[r2SCAN+rVV10] As3CoCu2Ge [#2]: net magnetization = 0.00 μB/atom
[LDA] CoGeMn2 [#216]: net magnetization = 0.75 μB/atom; vs measured: saturation moment per atom = 0.7475 μB (polycrystal, 5 K, SQUID)
[HSE06+D3] HgMo2Te4 [#166]: net magnetization = 0.00 μB/atom
[r2SCAN+rVV10] HfNiS3 [#161]: net magnetization = 0.00 μB/atom